intermetallic LaTi2PdIr [I4mm]
functional: GGA-PBEsol
calculated band gap: 0.00 eV

lanthanum manganese oxide [Pm-3m]
functional: HSE
calculated band gap: 0.00 eV
experiment: LaMnO3 (orthorhombic perovskite, Pnma): band gap = 1.3 eV

Cd3Hg3Se2S4 [Cm]
functional: rev-vdW-DF2
remark: doubtful: the gap is so narrow that the bands may be crossed or inverted
calculated band gap: 0.02 eV

lead lanthanum bromide (PbLa2Br2) [P-3m1]
functional: r²SCAN+rVV10
calculated band gap: 0.42 eV

sodium silver lithium antimonide (NaAgLiSb) [P63mc], +1% isotropic strain within the (0001) plane
functional: PBEsol0
calculated band gap: 1.06 eV

cesium sodium molybdenum fluoride (Cs2NaMo3F12) [R-3m]
functional: HSE
calculated band gap: 3.50 eV

intermetallic Sr2IrGa [R3m]
functional: vdW-DF-cx
calculated band gap: 0.00 eV

AgIr(SO4)2 [C2/m]
functional: r²SCANh
calculated band gap: 3.24 eV

cesium sodium zinc sulfide (CsNaZnS2) [C2/c], +1.5% strain applied along the [100] axis
functional: GGA-PBEsol
calculated band gap: 2.46 eV

strontium yttrium palladium oxide (Sr2YPdO6) [Fm-3m]
functional: HSE
calculated band gap: 0.00 eV

CdSb2F8 [C2/m]
functional: r²SCAN+rVV10
calculated band gap: 4.50 eV

CuSnZn2O4 [Imm2], at 2 GPa
functional: LDA
calculated band gap: 0.00 eV

Na3MoO4Cl [P4/nmm], r2SCAN-optimized structure
functional: QSGW with the vertex
calculated band gap: 8.21 eV

NdTeCl [P4/nmm]
functional: HSE
remark: 4f levels left out
calculated band gap: 1.00 eV

Ir4Pt6Ni2CuAu3 [P1]
functional: HISS
calculated band gap: 0.00 eV

Chevrel-phase TmMo6S8
functional: r²SCAN
remark: 4f levels left out
calculated band gap: 0.00 eV
experiment: band gap = 0 eV (Chevrel phase, a metal, no gap)

Ba2Pd6GeAs [R-3m]
functional: LDA
calculated band gap: 0.00 eV

sodium lithium oxide (Na5LiO6) [Cm]
functional: HISS
calculated band gap: 5.36 eV

Sr2InO3Br [P4/nmm]
functional: HSE
calculated band gap: 3.63 eV

delta-SnAu [P63/mmc]
functional: HSE
calculated band gap: 0.00 eV
experiment: band gap = 0 eV (B8_1, a metal, no gap)

cesium nickel uranium telluride (CsNiUTe3) [Cmcm]
functional: r²SCAN+rVV10
calculated band gap: 0.00 eV

TlCeIn2I6 [R3]
functional: r²SCAN+U
calculated band gap: 1.67 eV

CdAsO2F [P21/m]
functional: HSE
calculated band gap: 3.43 eV

beryllium selenide [P63/mmc]
functional: HSE
calculated band gap: 1.07 eV
experiment: BeSe (adamantine, F-43m): band gap = 4.3 eV (300 K)